The first ionization energy of actinium (Ac) is 5.38 eV. What is the first ionization energy of thorium (Th)? It is 6.31 eV. Tables give the first ionization energy of uranium (U) as 6.19 eV. Neptunium (Np)'s first ionization energy is 6.27 eV. What is the first ionization energy of plutonium (Pu)? It is 6.03 eV. Tables give the first ionization energy of americium (Am) as 5.97 eV. Cm's first ionization energy is 5.99 eV. For Bk, the first ionization energy is 6.20 eV. The measured first ionization energy of Cf is 6.28 eV. The first ionization energy of Es is 6.37 eV.